Calculated properties

DFT-r2SCAN predicts that orthorhombic La2NiN3 (space group #71) (remark: metallic, and in good metals electrons carry most of the heat) has a bulk-to-shear modulus ratio of 1.88, a speed of longitudinal sound waves of 6.12 km/s, a v_t of 3.41 km/s, a mean sound velocity v_m of 3.80 km/s, a Θ_D of 461 K and a κ_ph,min of 1.2 W m-1 K-1.

DFT-HSE06 predicts that a (001) slab of double perovskite NaNd2IrO6 (top layer 0.5 O (out of 2 O), then NdO, NdO, 2 O, NaIr, 2 O, NdO, NdO, 2 O and NaIr, from the bulk band edges) (remark: 4f levels left out) has an E_vac − E_VBM of 5.70 eV.

r²SCAN+U and HSE06 gives rhombohedral CrIrF6 (space group #148) an ε_s of 4.9.

HSE06+SOC predicts that Ag2In2Te3S (space group C2) has a relaxation-time-normalized electrical conductivity of the undoped crystal along its most conductive axis at 600 K of 0.00038 ×10¹⁸ per Ω m s, a relaxation-time-normalized electrical conductivity of the undoped crystal along its most conductive axis at 900 K of 0.015 ×10¹⁸ per Ω m s, an undoped electrical conductivity over relaxation time along the second principal axis at 600 K of 0.00029 ×10¹⁸ per Ω m s, an undoped electrical conductivity over relaxation time along the second principal axis at 900 K of 0.012 ×10¹⁸ per Ω m s, a smallest principal value of intrinsic σ/τ at 600 K of 0.00027 ×10¹⁸ per Ω m s and a smallest principal value of intrinsic σ/τ at 900 K of 0.011 ×10¹⁸ per Ω m s.

DFT-r2SCAN gives Sr3Au11 (space group Immm) an elastic stiffness C11 of 128 GPa, an elastic stiffness C12 of 81.8 GPa, an elastic stiffness C13 of 67.3 GPa, an elastic stiffness C22 of 106 GPa, an elastic stiffness C23 of 74.0 GPa and an elastic stiffness C33 of 102 GPa.

DFT-r2SCAN predicts that a neutral Al vacancy defect in hexagonal Al5C3N (space group #194) (Wyckoff position 4f (1/3, 2/3, 0.05), Al-rich conditions) has a formation energy E_f of 4.55 eV.

DFT-r2SCAN predicts that a (041) slab of orthorhombic BaIn6 (space group #65) has a γ_surf of 0.38 J m⁻².

PBEsol+DMFT predicts that tetragonal Co2MnGa (space group #123) (ordered, space group P4/mmm, 67% unlike pairs) has a calculated bandgap of 0.00 eV. In experiments on Co2MnGa (Fm-3m), the band gap is 0 eV (a metal, no gap).

DFT-r2SCAN gives cubic HfNiRhZn (space group #216) an imaginary part of the dielectric constant due to interband transitions at 3 eV of 16 and an imaginary part of the dielectric constant due to interband transitions at 5 eV of 13.

HSE06+SOC gives electrons in the conduction band of ordered Hf0.5Zr0.5O2 (space group #14) a S (300 K, doping 1e+18 cm⁻³) of -578 μV/K, a S (300 K, doping 1e+19 cm⁻³) of -384 μV/K, a S (300 K, doping 1e+20 cm⁻³) of -215 μV/K and a S (300 K, doping 1e+21 cm⁻³) of -108 μV/K.

DFT-r2SCAN gives Sc3C4 (space group C2/m) a density of 3.60 g/cm³, an E_coh of 6.63 eV/atom and a total density of states (TDOS) at E_F of 0.273 per eV per atom.

r²SCAN+U gives rhombohedral LiCr2TaO6 (space group #146) a magnetic moment per atom of 0.00 Bohr magnetons per atom.

r²SCAN+SOC gives HfNi5 (space group F-43m) a Hf orbital moment for magnetization along the a axis of -0.006 μ_B.

DD-RSH-CAM with spin-orbit coupling gives orthorhombic HgCd2Se2S (space group #36) a calculated energy by which the lowest direct gap exceeds the band gap with the DD-RSH-CAM functional of 0.00 eV.

DFT-r2SCAN predicts that HoSF (space group P4/nmm) (at 300 K) has a κ_lat (a axis) of 5.5 W m-1 K-1, a lattice thermal conductivity along the b axis of 5.5 W m-1 K-1 and a lattice thermal conductivity along [001] of 4.3 W m-1 K-1.

DFT-r2SCAN predicts that CaIr3Ge7 (space group R-3c) has an imaginary part of the dielectric constant due to interband transitions at 3 eV of 20 and an imaginary part of the dielectric constant due to interband transitions at 5 eV of 15.

PBEsol+SOC gives tetragonal FePt3Cd2 (space group #123) a density of states within about 0.2 eV of the Fermi energy of 0.578 states/eV per atom, a maximum site-projected spin moment of 3.033 μ_B and a maximum absolute m_orb over all atomic sites of 0.071 μ_B.

DFT-r2SCAN predicts that monoclinic Ra3Al3N5 (space group #15) has a magnetic moment per atom of 0.00 Bohr magnetons per atom.

PBEsol+DMFT at 600 K with a fixed double counting, paramagnetic predicts that orthorhombic CoPd5Si3 (space group #38) (double counting: fixed, bands: pbesol, kelvin: 600) has a gap in the paramagnetic DMFT spectral function of 0.0 eV, an effective mass enhancement from dynamical mean-field theory of 1.36, a Sommerfeld constant per formula unit calculated within DMFT of 14.2 mJ/(mol K²), a largest long-lived local moment of the paramagnet along a single axis from dynamical mean-field theory of 0.40 μ_B and a largest instantaneous local magnetic moment along one axis from DMFT of 1.41 μ_B.

r²SCAN+rVV10 gives monoclinic RbCeGeS4 (space group #11) an occupied Ge 4s band center relative to the valence band maximum of -11.04 eV, a 4p-projected electron count per Ge site in the occupied bands of 2.2, a 3p-projected electron count per S site in the occupied bands of 4.7 and an occupied S 3p band center relative to the valence band maximum of -3.08 eV.

DFT-r2SCAN predicts that tetragonal RbNdSi(CN2)4 (space group #82) has a minimum carbon–nitrogen bond distance d_min of 1.18 Å, a minimum silicon–nitrogen bond distance d_min of 1.71 Å, a minimum neodymium–nitrogen bond distance d_min of 2.49 Å and a minimum rubidium–carbon bond distance d_min of 3.32 Å.

r²SCAN+U gives PbNpOsO6 (space group P-31c) a V_zz(Pb) of -8.64 ×10²¹ V/m², an asymmetry parameter η of the Pb EFG tensor of 0.74, a V_zz(O) of 6.03 ×10²¹ V/m², an asymmetry parameter η of the O EFG tensor of 0.67, an O quadrupolar coupling magnitude of 3.73 MHz and a highest pure quadrupole resonance frequency of oxygen of 1.04 MHz.

DFT-HSE06 predicts that tetragonal Nb2Rh2GaSb (space group #122) has a calculated bandgap of 0.90 eV.

r²SCAN+rVV10 with HSE06 band edges gives P-3m1 MgI2 (01-11)/P4/mmm K2PtCl4 (111), lattice match 2 a valence band offset of MgI2 with respect to K2PtCl4 of 0.0329 eV and a conduction band offset of MgI2 with respect to K2PtCl4 of 1.10 eV.